Computed values

1. ZnS [P3m1]: PET-OMAD-S+D3(BJ) (machine-learned potential) lowest optical phonon frequency at Γ (imaginary shown as negative) 32.88 cm-1
2. lithium nitridoborate [P21/c], vacant N site (VN), site 4e at 0.49 0.2 0.13: HSE (remark: further charges may be stable) (+/0) defect level above the top of the valence band 3.50 eV, (+/0) defect level below the bottom of the conduction band 1.20 eV, (0/-) defect level above the top of the valence band 4.16 eV, (0/-) defect level below the bottom of the conduction band 0.54 eV
3. AgAsO3 [C2/c]: HSE calculated band gap 2.31 eV
4. MgAgAs-type ErNiSb, hole carriers: r2SCAN+SOC (remark: The undoped crystal's own electrons and holes change the coefficient by 10 μV/K or more up to 10¹⁹ per cm³ at 600 K and up to 10²⁰ at 900 K, and the second set's often at heavier doping and lower temperature too. Those values hang on the gap, and on giving electrons and holes the same relaxation time. In the DFT code and without spin-orbit coupling, HSE06 gives these bands a gap of 0.42 eV) maximum power factor per unit relaxation time (PF/τ) at 300 K 9.9 ×10¹⁰ W/(m K² s), maximum power factor per unit relaxation time (PF/τ) at 600 K 28 ×10¹⁰ W/(m K² s), maximum power factor per unit relaxation time (PF/τ) at 900 K 48 ×10¹⁰ W/(m K² s)
5. C2Sc4SiSn [P-6m2]: r²SCAN partial DOS of Sc 3d states at EF per eV and Sc atom 0.22, partial DOS of Sn 5s states at EF per eV and Sn atom 0.033, partial DOS of Sn 5p states at EF per eV and Sn atom 0.26, partial DOS of Si 3p states at EF per eV and Si atom 0.33, partial DOS of C 2p states at EF per eV and C atom 0.012
6. CrO3 [Ama2], (010) surface, ending in O over O, from the bulk band edges: HSE valence band maximum below the vacuum level 9.54 eV
7. sodium barium bromide (Na5BaBr7) [Cmcm]: r2SCAN+rVV10 Vzz(Ba) 4.68 ×10²¹ V/m², η of the EFG at Ba 0.54, Ba quadrupolar coupling constant CQ (absolute value) 26.7 MHz, Ba NQR frequency ν_NQR (highest line) 14.0 MHz
8. cubic AlCs2F6Na [Fm-3m], +2% biaxial strain in the (001) plane, other dimensions held: GGA-PBEsol energy relative to the unstrained structure 3.244 meV per atom, mean biaxial stress (tension positive) 1.551 GPa
9. calcium palladium antimonide (Ca2Pd3Sb4) [I4/mmm]: r²SCAN real part ε1 of the complex permittivity for 633 nm light -7.5, imaginary part of the relative permittivity at 633 nm 9.6
10. Pd-Cu-Al compound Pd2CuAl [I4/mmm]: r²SCAN Cu quadrupolar coupling constant CQ (absolute value) 9.80 MHz, Cu NQR frequency ν_NQR (highest line) 4.90 MHz, Vzz(Al) -0.77 ×10²¹ V/m², η of the EFG at Al 0.00, Al quadrupolar coupling constant CQ (absolute value) 2.72 MHz, Al NQR frequency ν_NQR (highest line) 0.816 MHz
11. Ni3Pd2Se8 [C2/m]: r²SCAN unscreened plasma energy of the conduction electrons 2.65 eV, lowest principal unscreened plasma frequency 2.20 eV, lowest plasmon energy 19.92 eV, plasmonic quality factor −ε1/ε2 at 633 nm 0.19, fraction of incident sunlight absorbed by an opaque specimen 40 %, visible transmittance T_vis at a film thickness of 10 nm 24 %
12. Sc-Ga compound Sc3Ga4 [Immm]: r²SCAN compression modulus 83 GPa
13. thallium tin sulfide (Tl2Sn3S6) [C2/m]: r2SCAN+rVV10 dNN(Sn–S) 2.58 Å, dNN(Tl–S) 3.13 Å
14. Y-Pd-Cu compound Y5PdCu4 [P4/mmm]: r²SCAN energy width ΔE of the hyperbolic window 0.00 eV, average interband contribution to Im(ε) in the 800–2500 nm range 29
15. Y3SbO7 [P-1]: r²SCAN dNN(Sb–O) 1.95 Å, dNN(Y–O) 2.18 Å
16. La2Au2Sn [P4/mbm]: r²SCAN C11 98.3 GPa, C12 60.1 GPa, C13 61.9 GPa, C33 103 GPa, C44 29.4 GPa, C66 31.0 GPa
17. zirconium cobalt arsenide (Zr3CoAs2) [Pnma]: r²SCAN zirconium 4d occupation number per atom 3.2, occupied Zr 4d band center relative to the Fermi level -2.38 eV, cobalt 3d occupation number per atom 7.9, occupied Co 3d band center relative to the Fermi level -2.12 eV, arsenic 4s occupation number per atom 1.5, occupied As 4s band center relative to the Fermi level -12.19 eV
18. Tm-Fe-Sn compound TmFe6Sn6 [P6/mmm]: r²SCAN ρλ product along the least favorable axis 28.2 ×10⁻¹⁶ Ω m²
19. Y2Ni3IrAs4 [P-4m2]: r²SCAN partial DOS of Y 4d states at EF per eV and Y atom 0.36, partial DOS of Ni 3d states at EF per eV and Ni atom 0.51, partial DOS of Ir 5d states at EF per eV and Ir atom 0.82, partial DOS of As 4s states at EF per eV and As atom 0.029, partial DOS of As 4p states at EF per eV and As atom 0.21
20. La-Co-Cu compound La2CoCu [P4/mmm]: r²SCAN cell volume per atom 23.5 Å^3/atom
21. BF3H2O [P21/c]: r2SCAN+rVV10 O quadrupolar coupling constant CQ (absolute value) 9.06 MHz, O NQR frequency ν_NQR (highest line) 2.67 MHz
22. Cr-Pt compound CrPt3 [P63/mmc]: MACE-MPA-0 (machine-learned potential) (remark: without LO-TO splitting) highest-frequency Γ mode without LO–TO splitting 202 cm-1
23. As3GeKNa4 [Pnma]: r2SCAN+rVV10 shifted to the HSE06 gap calculated excess of the optical onset over the energy gap 0.59 eV, photon energy at which the direct absorption coefficient reaches 10 μm⁻¹ 1.98 eV, absorption coefficient at 589 nm from direct transitions 13 per μm, ideal PCE at 0.5 μm absorber thickness (direct transitions only) 18.3 %
24. half-Heusler HfPdSn: MACE-MPA-0 (a learned potential that was trained on PBE), at its own relaxed structure and not DFT's cell volume per atom 21.5 Å^3/atom [measured: volume = 20.83 Å³/atom (diffraction)]